DFT results

1. Mg$_3$RbCsSiAs$_4$ (space group P2): GGA-PBEsol (remark: doubtful) static k value 13.7
2. La3AuSnS7 (space group P63): r2SCAN meta-GGA static k value 16.7
3. yttrium oxyorthogermanate (Y$_2$GeO$_5$) (space group Pnma): r2SCAN meta-GGA static k value 12.8
4. B$_2$CSe (space group I$\bar{4}$2d), at the lattice parameters of B$_2$CS: r2SCAN meta-GGA (remark: doubtful) static k value 9.4
5. BaO$_3$ (space group Aea2): r2SCAN meta-GGA static k value 10.3
6. RhHfLiGe (space group F$\bar{4}$3m): GGA-PBEsol static k value 26.8
7. rubidium cadmium trichloride (RbCdCl$_3$) (space group Pnma): r2SCAN and r2SCAN+rVV10 static k value 6.6
8. ScNaSTe (space group Cc): r2SCAN meta-GGA static k value 12.6
9. BaMg(CO3)2 (space group R-3c): r2SCAN meta-GGA static k value 10.4
10. Nb2O5 (space group C2/m): r2SCAN+D3(BJ) static k value 68.6 [expt.: Nb2O5 (amorphous): static permittivity 40]
11. TaTiO$_4$ (space group Cmmm): PBEsol+U static k value 66.2
12. chalcopyrite copper thiogallate: B3LYP static k value 9.3 [expt.: static permittivity 8.5 (5 K, analysis of the exciton absorption edge)]